First-principles data

Q: What does HSE give for Co3FeS4 (P-43m, #215)?
A: The theoretical lowest direct bandgap is 0.98 eV.

Task: estimate the HSE result for Hg3AsSe4I (P63mc, #186).
Answer: theoretical lowest direct bandgap 2.09 eV, theoretical E_gap with SO coupling 1.91 eV and theoretical minimum direct band gap with spin-orbit coupling 1.91 eV
As measured, Hg3AsSe4I (P63mc) has an optical gap of 2.13 eV (taken as an indirect gap, at an unstated temperature, from a Tauc plot of absorption, on a single crystal).

Task: estimate the HSE result for AgCrO4 (Cmcm, #63).
Answer: theoretical lowest direct bandgap 1.52 eV

Q: What does HSE give for NaCuF5 (C2/c, #15)?
A: The theoretical lowest direct bandgap is 2.50 eV.

Task: estimate the HSE result for LuB12H12 (C2/c, #15).
Answer: theoretical lowest direct bandgap 1.63 eV

Q: What does r²SCAN give for Mg2TiTa2N6 (C2/m, #12)?
A: The theoretical lowest direct bandgap is 1.55 eV and the theoretical E_gap with SO coupling is 1.05 eV.

Task: estimate the r²SCAN+U result for CaMn(PO4)2 (C2/m, #12).
Answer: theoretical lowest direct bandgap 1.94 eV

Q: What does HSE give for LaC2BrO6 (C2/c, #15)?
A: The theoretical lowest direct bandgap is 5.01 eV and the theoretical E_gap with SO coupling is 4.93 eV.

Q: What does HSE give for K2CdI2F2 (I4/mmm, #139)?
A: The theoretical lowest direct bandgap is 3.78 eV, the theoretical E_gap with SO coupling is 3.39 eV and the theoretical minimum direct band gap with spin-orbit coupling is 3.44 eV.

Q: What does HSE give for Ca2Sb2S5 (P21/c, #14)?
A: The theoretical lowest direct bandgap is 2.14 eV, the theoretical E_gap with SO coupling is 2.09 eV and the theoretical minimum direct band gap with spin-orbit coupling is 2.09 eV.

Q: What does HSE give for Sr3LaBi3 (R3c, #161)?
A: The theoretical lowest direct bandgap is 1.06 eV.

Q: What does HSEsol give for Na2LiGe3SeS5 (P-1, #2)?
A: The theoretical lowest direct bandgap is 2.71 eV, the theoretical E_gap with SO coupling is 2.65 eV, the crystallographic density Dx is 2.98 g/cm³ and the formation energy with respect to competing phases is 23 meV atom⁻¹.

Q: What does HSE give for RbAmGeS4 (P21)?
A: The theoretical lowest direct bandgap is 2.04 eV.

Q: What does HSE give for CrF3 (Pm-3m)?
A: The theoretical lowest direct bandgap is 5.03 eV.

Q: What does HSE give for Cu2GeSe3 (copper germanium selenide) (Cc, #9)?
A: The theoretical lowest direct bandgap is 0.46 eV and the theoretical E_gap with SO coupling is 0.41 eV.
As measured, it has a band gap of 0.81 eV (300 K, optical absorption edge).

Task: estimate the HSE result for SrBON (P21/c, #14).
Answer: theoretical lowest direct bandgap 4.81 eV and theoretical E_gap with SO coupling 4.77 eV

Task: estimate the HSE result for Hf3Ni3Sb4 (I-43d, #220).
Answer: theoretical lowest direct bandgap 0.98 eV and theoretical E_gap with SO coupling 0.71 eV

Q: What does HSE give for C3H8NNaO6S (P21/c, #14)?
A: The theoretical lowest direct bandgap is 7.06 eV and the theoretical E_gap with SO coupling is 7.01 eV.

Task: estimate the HSE result for Li3RhPa2Se6 (C2/m, #12).
Answer: theoretical lowest direct bandgap 0.39 eV

Task: estimate the HSE result for TlMgGaO4 (R3m, #160).
Answer: theoretical lowest direct bandgap 2.42 eV, theoretical E_gap with SO coupling 2.36 eV and theoretical minimum direct band gap with spin-orbit coupling 2.36 eV

Q: What does HSE give for BeCdSn2P4 (I-4)?
A: The theoretical lowest direct bandgap is 1.61 eV, the crystallographic density Dx is 4.47 g/cm³ and the formation energy with respect to competing phases is 35 meV atom⁻¹.

Q: What does HSE give for lepidocrocite (iron oxyhydroxide) (Cmcm, #63)?
A: The theoretical lowest direct bandgap is 3.25 eV.

Q: What does revPBE+D3 give for BeBr2 (Ibam)?
A: The theoretical lowest direct bandgap is 5.58 eV.

Q: What does HSE give for RaHgBr4 (I41/amd, #141)?
A: The theoretical lowest direct bandgap is 3.48 eV, the theoretical E_gap with SO coupling is 3.28 eV and the theoretical minimum direct band gap with spin-orbit coupling is 3.28 eV.